Computed values

BaPdSe (space group Cmcm, orthorhombic); GAM; average DOS within approximately ±0.4 eV of the Fermi level: 0.067 states/eV per atom
Fe3Ni8Pt (space group P2/m, monoclinic), neutral vacancy on the nickel sublattice (site 1 of 5), supercell of 24 atoms; DFT (r2SCAN); average DOS within approximately ±0.4 eV of the Fermi level: 0.569 states/eV per atom; electron spin polarization in an energy window around E_F: -50.78 %; cell spin magnetic moment: 30.74 μ_B; largest single-site spin moment (m_max): 3.303 μ_B
Rh3Ni3Ru2Al8 (space group P4/mmm), P4/mmm order with 50% unlike pairs; DFT (PBEsol); average DOS within approximately ±0.4 eV of the Fermi level: 0.348 states/eV per atom
Co2GaMn (space group P4/mmm, tetragonal), P4/mmm atomic arrangement with 67% mixed pairs; DFT (r2SCAN); average DOS within approximately ±0.4 eV of the Fermi level: 0.820 states/eV per atom; electron spin polarization in an energy window around E_F: 4.43 %; largest single-site spin moment (m_max): 3.306 μ_B; configurational energy (Fm-3m ordering taken as zero): 39.34 meV atom⁻¹ [measured: Co2GaMn (L21, Fm-3m): ordered moment 3 μB (for Mn)]
Co2Mn2TiZr (space group P-4m2, tetragonal), m/n superlattice, m = 2, n = 2; WC; average DOS within approximately ±0.4 eV of the Fermi level: 1.278 states/eV per atom; electron spin polarization in an energy window around E_F: -8.24 %; largest single-site spin moment (m_max): 0.937 μ_B
AuPd6Pt (space group P4/mmm, tetragonal), neutral vacancy on the palladium sublattice (next to 4 Au and 8 Pd), supercell of 32 atoms; mBEEF; average DOS within approximately ±0.4 eV of the Fermi level: 1.425 states/eV per atom
MgN2Ta (space group R-3m, rhombohedral); DFT-LDA; average DOS within approximately ±0.4 eV of the Fermi level: 0.278 states/eV per atom
In3O2Sr7 (space group P2/m, monoclinic); MS-B86bl; average DOS within approximately ±0.4 eV of the Fermi level: 0.435 states/eV per atom
La4Si3 (space group I-43d, cubic), neutral vacancy on the silicon sublattice, supercell of 28 atoms; DFT-LDA; average DOS within approximately ±0.4 eV of the Fermi level: 0.774 states/eV per atom
S3Sn2Te (space group P1, triclinic), substitutional selenium on the tellurium site (site 1 of 2), on 1 of 4 sublattice sites; DFT-LDA; average DOS within approximately ±0.4 eV of the Fermi level: 0.146 states/eV per atom
C10H12Cl2AuN4O2 (space group P-1); GAM (remark: doubtful: a missing or small moment may come from starting with too little spin, or none); average DOS within approximately ±0.4 eV of the Fermi level: 0.089 states/eV per atom
MoS8SrW5 (space group P1, triclinic); DFT (r2SCAN); average DOS within approximately ±0.4 eV of the Fermi level: 0.391 states/eV per atom
NaPd3Si2 (space group Imm2, orthorhombic); DFT (r2SCAN); average DOS within approximately ±0.4 eV of the Fermi level: 0.225 states/eV per atom
CaYSeS (space group P4mm), 2 + 2 superlattice; hybrid DFT (HSE06); average DOS within approximately ±0.4 eV of the Fermi level: 0.251 states/eV per atom
L12 CrPt3; OFR2; average DOS within approximately ±0.4 eV of the Fermi level: 1.121 states/eV per atom; electron spin polarization in an energy window around E_F: 54.67 %; largest single-site spin moment (m_max): 2.917 μ_B [measured: ordered moment 2.88 μB (for Cr, polarized neutron diffraction)]
1T-S2V, substitutional titanium on the vanadium site, on 1 of 9 sublattice sites; r2SCAN+D3(BJ); average DOS within approximately ±0.4 eV of the Fermi level: 0.434 states/eV per atom; electron spin polarization in an energy window around E_F: 71.30 %; cell spin magnetic moment: 8.092 μ_B; largest single-site spin moment (m_max): 1.124 μ_B
CrCu5 (space group C2/m, monoclinic); mTASK; average DOS within approximately ±0.4 eV of the Fermi level: 0.301 states/eV per atom; largest single-site spin moment (m_max): 3.980 μ_B
Sc3TiN4 (space group Cmmm), neutral N interstitial, 32-atom cell; HSE03; average DOS within approximately ±0.4 eV of the Fermi level: 0.160 states/eV per atom
BaIr2Sr (space group Pmc21, orthorhombic); DFT (r2SCAN); average DOS within approximately ±0.4 eV of the Fermi level: 0.490 states/eV per atom
Ni2PdS4 (space group I41/amd, tetragonal), neutral vacancy on the nickel sublattice, supercell of 28 atoms; DFT (r2SCAN); average DOS within approximately ±0.4 eV of the Fermi level: 0.535 states/eV per atom
D03-ordered AlFe3, substitutional niobium on the iron site (next to 4 Al and 4 Fe), on 1 of 24 sublattice sites; hybrid DFT (HSE06); average DOS within approximately ±0.4 eV of the Fermi level: 0.287 states/eV per atom; electron spin polarization in an energy window around E_F: -35.46 %; cell spin magnetic moment: 58.76 μ_B; largest single-site spin moment (m_max): 2.924 μ_B
C2Hf3N3Ti2 (space group R-3m, rhombohedral); r2SCAN+rVV10; average DOS within approximately ±0.4 eV of the Fermi level: 0.287 states/eV per atom
LaRh4Sb3Sr2 (space group P-4m2, tetragonal), neutral vacancy on the strontium sublattice, supercell of 30 atoms; DFT (PBEsol); average DOS within approximately ±0.4 eV of the Fermi level: 0.638 states/eV per atom
SeTeZr2 (space group Pmc21, orthorhombic), m/n superlattice, m = 1, n = 1; DFT (PBEsol); average DOS within approximately ±0.4 eV of the Fermi level: 0.436 states/eV per atom